ordered Mg0.2Hg0.8Te (space group #119) | HSE06 hybrid DFT | calculated band gap: 0.49 eV
ordered Ta1.25Nb0.75O3 (space group #148) | HSE06 hybrid DFT | calculated band gap: 0.82 eV
ZnGa2GeN4 (space group I-42m) | PBEsol+D3(BJ) | calculated band gap: 1.70 eV [measured: ZnGa2GeN4 (alloy, P63mc): band gap = 3.02 eV]
LiHg2InS4 (space group I-4) | HSE06 hybrid DFT | calculated band gap: 1.88 eV
PbCdRb2 (space group #63) | HSE06 hybrid DFT | calculated band gap: 0.38 eV
PdAgO2 (space group Pmmm), -2% biaxial strain in the (001) plane | BEEF-vdW | calculated band gap: 0.00 eV
PdPrI (space group #164) | r2SCAN+rVV10 (remark: 4f levels left out) | calculated band gap: 0.58 eV
zirconium digermanide (ZrGe2) (space group #63) | DFT (PBEsol) | calculated band gap: 0.00 eV [measured: band gap = 0 eV (oC12 (ZrSi2), a metal, no gap)]
Zn3CdAl2P2N8 (space group P1) | SG4 | calculated band gap: 2.14 eV
CoPt7 (space group Fm-3m), -1% biaxial strain in the (001) plane | HISS | calculated band gap: 0.00 eV
SrZnC2N4 (space group #63) | HSE06 hybrid DFT | calculated band gap: 4.35 eV
Ta2Si2O7 (space group Cmc21) | HSE06 hybrid DFT | calculated band gap: 1.69 eV
(100) CuIr8 surface (space group #139), 8.1 Å slab | BEEF-vdW | calculated band gap: 0.00 eV
SrWO4 (space group P4/nbm) | HSE06 hybrid DFT | calculated band gap: 5.36 eV
ordered In0.25Al0.75P (space group #139), cell parameters taken from InAl3As4 | AM05 | calculated band gap: 0.00 eV
BaSCl (space group #12) | DD-RSH-CAM | calculated band gap: 4.29 eV
InRu4Nb3 (space group #166), +1.5% (0001) biaxial strain | rMS-RPBEl | calculated band gap: 0.00 eV
Ga3Na3Te2O12 garnet | r2SCANh | calculated band gap: 3.88 eV
MnIn (space group P4/mmm) | PBEsol+DMFT | calculated band gap: 0.00 eV
Ga3P2Sb (space group #119), +0.8% (001) biaxial strain | HSE03 | calculated band gap: 1.03 eV [measured: Ga3P2Sb (alloy, F-43m): band gap = 1.65 eV (film)]
NbTlF8 (space group #38), cell parameters taken from ScNbF8 | HSE06 hybrid DFT | calculated band gap: 4.20 eV
Ta2SrSi2C (space group #123), cell parameters taken from SrMo2Si2C | HSE06 hybrid DFT | calculated band gap: 0.00 eV
CuAg2Co (space group #123) | HSE06 hybrid DFT | calculated band gap: 0.00 eV
Al3In3PAs5 (space group #156) | M08-HX | calculated band gap: 3.88 eV
PdLiF3 (space group #71) | r2SCAN meta-GGA | calculated band gap: 0.17 eV
Ba2Sb4SiS10 (space group P42/mbc) | HSE06 hybrid DFT | calculated band gap: 2.08 eV
ZrTe2S6 (space group #12) | HSE06 hybrid DFT | calculated band gap: 1.44 eV
vacancy-ordered double perovskite Rb2SeBr6 | HSE06 hybrid DFT | calculated band gap: 2.67 eV
CsYHgBr6 (space group P312), at 2 GPa | HISS | calculated band gap: 3.51 eV
Zr3C (space group #166) | GAM | calculated band gap: 0.00 eV
In3MgLa4 (space group #166) | HSE06 hybrid DFT | calculated band gap: 0.00 eV
CdInPS (space group R3m) | DD-RSH-CAM with spin-orbit coupling | calculated band gap: 1.74 eV